First-principles data

At the HSE06 hybrid DFT level, MgInRhO$_4$ in P4$_1$22 shows a computed band gap of 2.63 eV.
At the r2SCAN meta-GGA level, ScHf3Ni4 in Pm shows a N(E$_F$) including spin-orbit coupling of 0.67 per eV per atom and a cohesive energy including spin-orbit coupling of 5.53 eV atom⁻¹.
At the r²SCAN+U+rVV10 level, BiCu$_3$O$_2$(SeO$_3$)$_2$I in Pmmn shows a hull distance of 0.0 meV/atom, a density of 5.96 g/cm³ and a formation enthalpy with spin-orbit coupling of -0.915 eV atom⁻¹.
At the r²SCAN+rVV10 level, C24H21F2NO3 in P1 shows a per-atom electron population of the occupied C(2p) states of 2.8, a centroid of the occupied C 2p PDOS (E$_{VBM}$ = 0) of -4.95 eV, a per-atom electron population of the occupied H(1s) states of 0.7, a centroid of the occupied H 1s PDOS (E$_{VBM}$ = 0) of -5.80 eV, a per-atom electron population of the occupied O(2p) states of 4.6 and a centroid of the occupied O 2p PDOS (E$_{VBM}$ = 0) of -4.10 eV.
According to r²SCAN+rVV10, SrCa2LaSe4 in P2/m has an ε$_2$^inter(0.5 eV) of 0.08, an ε$_2$^inter(0.75 eV) of 0.37, an ε$_2$^inter(1 eV) of 1.3, an ε$_2$^inter(1.25 eV) of 0.64, an ε$_2$^inter(1.5 eV) of 1.1 and an ε$_2$^inter(2 eV) of 0.50.
At the r²SCAN+rVV10 level, ThTe$_2$I$_2$ in C2/m shows a c$_V$(298 K) of 0.165 J g⁻¹ K⁻¹.
At the r²SCAN+rVV10 level, C$_{21}$H$_{21}$ClSn in R3 shows an atomic volume of 10.5 Å^3/atom. Measurements on it find a volume of 11.15 Å³/atom (298 K, diffraction).
According to HSE06 hybrid DFT, CaTiF6 in C2/m has an atomic volume of 17.6 Å^3/atom. In experiments on CaTiF6 (R-3m), the volume is 16.99 Å³/atom (diffraction).
At the HSE06 hybrid DFT level, trihafnium tetranitride in Pnma shows a computed minimum vertical band gap of 1.935 eV. Measurements on Hf3N4 (I-43d) find a band gap of 2.05 eV (soft X-ray absorption and emission spectroscopy).
At the DD-RSH-CAM level, S$_{O}$ in argutite (germanium(IV) oxide) shows a (+/0) level relative to the valence band maximum of 2.32 eV and a (+/0) level's depth below the conduction band minimum of 2.81 eV.
According to r²SCAN+rVV10, BaAg$_2$Sb$_2$ in P4/nmm has a worst-axis ρ$_{0λ}$ of 66.5 ×10⁻¹⁶ Ω m².
According to r²SCAN with HSE06 band edges, N vacancy in SrTiN2 in P4/nmm (site 2a at 0.75 0.25 0) has an unpaired electron count at charge +3 of 0.00, an unpaired electron count at charge +2 of 1 and an unpaired electron count at charge +1 of 0.00.
At the r²SCAN+rVV10 level, C$_8$H$_6$EuNO$_8$ in P-1 shows a C44 of 13.3 GPa, a C55 of 13.1 GPa, a C66 of 12.6 GPa, a C14 of 4.5 GPa, a C15 of 7.7 GPa and a C16 of 7.8 GPa.
According to r2SCAN meta-GGA, C$_6$H$_7$BrO$_4$ in P2$_1$ has a non-SOC r2SCAN band gap of 4.21 eV.
At the r2SCAN meta-GGA level, inverse spinel Ni$_2$FeS$_4$ in Imma shows a worst-axis ρ$_{0λ}$ of 28.6 ×10⁻¹⁶ Ω m² and a spin polarization P of the electric current of 20 %.
According to r²SCAN with HSE06 band edges, In on Si's site in MgSi2B12 in Pnma (site 4c at 0.08 0.25 0.87) (remark: further charges may be stable) has an emission bandwidth at room temperature for hole capture by a center of charge -1 of 0.35 eV.
According to r²SCAN+U, schafarzikite-type MnSb$_2$O$_4$ (300 K) has a wavenumber below which modes carry 50% of the heat in a polycrystal with 100 nm grains of 52 cm^-1 and a wavenumber below which modes carry 90% of the heat in a polycrystal with 100 nm grains of 246 cm^-1.
According to HSE06 hybrid DFT, Rh2ZnIn in P4/mmm (+1% biaxial strain in the (110) plane) has a lowest optical phonon frequency at Γ (imaginary shown as negative) of 125.6 cm^-1.
At the GGA-PBEsol level, In$_6$PSb$_2$As$_3$ in C2 shows a shear modulus (VRH average) of 24.62 GPa, an E$_{Hill}$ of 63.81 GPa, a highest Γ-point phonon frequency of the simulation cell of 287.8 cm^-1, a mixing energy relative to In$_6$PAs$_5$ and In$_6$PSb$_5$ in the C222 structure of 11.07 meV/atom, a Poisson's ratio (Hill) of 0.296 and a hardness (Vickers, empirical estimate) of 3.718 GPa.
According to HISS+SOC, BeCdPo$_2$ in Pmn2$_1$ (remark: without LO-TO splitting) has an ω$_{max}$(Γ) of 440 cm^-1.
According to r²SCAN+rVV10, EuZnSb$_2$ in P4/nmm has a magnetization M of 0.00 μB/atom.
At the r²SCAN+U level, Cr$_2$TiO$_5$ in Cmcm (600 K) shows a 100 × F$_{cubic}$/F$_{harmonic}$ at classical thermal displacements of 19, a 4ph percentage of the scattering rate of heat-carrying modes of 7 and a percentage of κ$_{lat}$ carried by phonon coherences of 6.
At the r2SCAN meta-GGA level, Ge$_{13}$Si$_{18}$P in Pm shows a ħω_p of 1.62 eV, a root-mean-square Fermi velocity of 4.79 ×10⁵ m/s, a bulk resistivity × electron mean free path of 105 ×10⁻¹⁶ Ω m², a lowest plasma frequency ω$_p$ of 0.51 eV, a largest intraband plasma frequency of 2.37 eV and a ρλ product along the best axis of 62.0 ×10⁻¹⁶ Ω m².
According to r2SCAN meta-GGA, a (001) slab of Y$_4$Co$_4$Ga in C2/m (terminated by half a layer of Ga over Co) has a sphere-integrated magnetisation of the outermost cobalt atoms of 1.48 μ_B.
According to PBE0, the N$_{O}$–V$_{In}$ complex in indium gallium zinc oxide in P2/m (alloy in an ordered configuration) has a binding energy E$_b$ (N$_{O}^{0}$ + V$_{In}^{3-}$ -> (N$_{O}$–V$_{In}$)$^{3-}$, isolated defects minus complex) of -0.19 eV.
At the G0W0+BSE level, TiGa$_2$F$_8$ in C2/m shows an E$_b$ (lowest direct exciton) of 1.395 eV, an E$_{opt}$ (first bright exciton) of 3.739 eV and an index of refraction n at a wavelength of 589 nm accounting for electron-hole attraction of 1.679.
At the HSE06 hybrid DFT level, Cr on Zn's site in Cd4ZnS5 in R3m (remark: further charges may be stable) shows a (+/0) level relative to the valence band maximum of 0.61 eV and a (+/0) level's depth below the conduction band minimum of 1.58 eV.
According to GGA-PBEsol, BeZn4SeTe4 in Imm2 (+0.5% biaxial strain in the (100) plane) has an atomic volume of 25.7 Å^3/atom.
At the r²SCAN+rVV10 level, LiCuCdSiSe$_4$ in Pc shows a magnetization M of 0.00 μB/atom.
At the r²SCAN+rVV10 level, Mg$_2$ZrN$_2$ in P-3m1 shows a Zr quadrupolar coupling magnitude of 1.29 MHz, a max. NQR freq. (Zr) of 0.387 MHz, a V$_{zz}$(N) of 0.40 ×10²¹ V/m², a η of the EFG at N of 0.00, a N quadrupolar coupling magnitude of 0.196 MHz and a max. NQR freq. (N) of 0.147 MHz.
At the r²SCAN+D3(BJ) level, YbOCl in R-3m (at 4 GPa) shows an atomic volume of 17.0 Å^3/atom.
According to PET-MAD-S 1.6+D3(BJ) (machine-learned potential), Sc3Al2GaN6 in P3m1 has a lowest optical phonon frequency at Γ (imaginary shown as negative) of 78.85 cm^-1.